Zr$_{2}$CuSb$_{3}$ (P-4m2, tetragonal) was studied in DFT-PBEsol, where its volume equals 21.4 Å³ per atom. As measured, Zr2CuSb3 (P-4m2) has a volume of 22.51 Å³/atom (diffraction).